{"formula": "Ta3Mo2Ir", "sg": "P4/mmm", "xc": "r2SCAN", "atomic volume [Å³/atom]": 16}
{"formula": "ordered Ba0.75Sr0.25ClF", "sg": "P4mm, no. 99", "xc": "r2SCAN", "atomic volume [Å³/atom]": 23}
{"formula": "YReNi4", "sg": "F-43m, no. 216", "xc": "PBEsol", "atomic volume [Å³/atom]": 13}
{"formula": "Mn2CoGe2", "sg": "Pnma", "xc": "r2SCAN", "atomic volume [Å³/atom]": 14}
{"formula": "Hf4NiAuP2", "sg": "Pm, no. 6", "xc": "r2SCAN", "atomic volume [Å³/atom]": 17}
{"formula": "La2Ni4RhSb3", "sg": "P-4m2, no. 115", "xc": "r2SCAN", "atomic volume [Å³/atom]": 19}
{"formula": "Fe2NiInN", "sg": "P4/mmm, no. 123", "xc": "r2SCAN", "atomic volume [Å³/atom]": 12}
{"formula": "ordered NbW0.25Mo0.75", "sg": "P4/mmm, no. 123", "xc": "AM05", "atomic volume [Å³/atom]": 16}
{"formula": "PdIn", "sg": "Pm-3m", "case": "-2% biaxial strain in the (111) plane", "xc": "HSE06", "atomic volume [Å³/atom]": 17}
{"formula": "SnSi2O6", "sg": "C222, no. 21", "case": "biaxial ε_∥ = +1.2%, (001) plane", "xc": "r2SCAN", "atomic volume [Å³/atom]": 16}
{"formula": "L12 TaIr3", "sg": "Pm-3m, no. 221", "xc": "MACE-MPA-0 (machine-learned potential)", "atomic volume [Å³/atom]": 15, "measured": "volume 14.67 Å³/atom (diffraction)"}
{"formula": "SrB6", "sg": "Pm-3m, no. 221", "xc": "PBE", "atomic volume [Å³/atom]": 11}
{"formula": "HgZn2SeTe2", "sg": "C222, no. 21", "xc": "HISS", "atomic volume [Å³/atom]": 26}
{"formula": "MgTa3S6", "sg": "P6322", "xc": "r2SCAN", "atomic volume [Å³/atom]": 19}
{"formula": "SrAu2Bi3", "sg": "C2/m, no. 12", "xc": "r²SCAN+rVV10", "atomic volume [Å³/atom]": 28}
{"formula": "CaWSe4", "sg": "I4_1/a, no. 88", "xc": "r2SCAN", "atomic volume [Å³/atom]": 28}